DFT results

With revPBE+D3, we obtain for D0a NbNi$_3$ an E$_f$ of -0.33 eV/atom. As measured, it has a formation enthalpy of -130 kJ/mol (by calorimetry).
With r2SCAN, we obtain for Ag3SnTe3 [P21/c] an E$_f$ of -0.07 eV/atom.
With r2SCAN+rVV10, we obtain for K$_2$PmSmTe$_4$ [P2/m] an E$_f$ of -1.67 eV/atom.
Calculations on NbBO4 [I41/amd] with r2SCAN yield an E$_f$ of -2.80 eV/atom.
Calculations on ordered Ba$_{0.05}$Sr$_{0.95}$ [P4/mmm] with r2SCAN yield an E$_f$ of 0.00 eV/atom.
With LDA, we obtain for MoZrTi$_2$O$_8$ [P422] (remark: doubtful: it includes the strain energy of another functional's geometry) an E$_f$ of -3.09 eV/atom.
With r2SCAN, we obtain for Ta8N9 [P63/mcm] an E$_f$ of -1.33 eV/atom.
Calculations on Ag$_5$S$_3$ [Amm2] with r2SCAN+rVV10 yield an E$_f$ of -0.08 eV/atom.
Calculations on CoSi [P2$_1$/c] with r2SCAN yield an E$_f$ of -0.45 eV/atom. Experimentally, CoSi (cubic, P213) has a formation enthalpy of -100.5 kJ/mol, or -0.5208 eV/atom.
Calculations on BiFeO$_3$ [R-3c] with HSE06 yield an E$_f$ of -1.30 eV/atom.
Calculations on LiScSeTe [R3m] with HSE06 yield an E$_f$ of -1.32 eV/atom.
Calculations on alpha-quartz-type GaAsO$_4$ with LAK yield an E$_f$ of -1.71 eV/atom. Experimentally, it has a formation enthalpy of -240.6 kcal/mol (298 K).
With MS2, we obtain for H$_3$PO$_4$ [P2$_1$/c] an E$_f$ of -1.52 eV/atom. In experiments on it, the formation enthalpy is -1279 kJ/mol (monoclinic).
With HSE06, we obtain for NaAu$_3$TiTe$_4$ [P-43m] (remark: doubtful: it includes the strain energy of another functional's geometry) an E$_f$ of -0.52 eV/atom.
With r2SCAN, we obtain for Cr23C6-type Fe$_{23}$B$_6$ [Fm-3m] an E$_f$ of -0.12 eV/atom.
Calculations on Rh$_6$Ga$_5$ [Immm] with r2SCAN yield an E$_f$ of -0.65 eV/atom.
Calculations on GaSiSb [P-3m1] with HSE06 yield an E$_f$ of -0.02 eV/atom.
With r2SCAN+rVV10, we obtain for VCrCl$_4$I$_2$ [C2/m] (remark: not the ground state) an E$_f$ of -1.36 eV/atom.
Calculations on PrZr2F11 [Ibam] with r2SCAN yield an E$_f$ of -4.15 eV/atom.
Calculations on MnNi3Ga2 [P-3m1] with PBEsol yield an E$_f$ of -0.33 eV/atom.
With r2SCAN, we obtain for Sc$_2$InN$_2$ [P6$_3$/mmc] an E$_f$ of -1.37 eV/atom.
Calculations on Pb$_4$Os$_6$O$_{19}$ [I23] with r2SCAN yield an E$_f$ of -1.22 eV/atom.
With r2SCAN+U, we obtain for Ra3Nb2VO9 [P-3m1] an E$_f$ of -3.11 eV/atom.
With PBEsol, we obtain for Rh$_2$CuAl [P4/mmm] an E$_f$ of -0.52 eV/atom.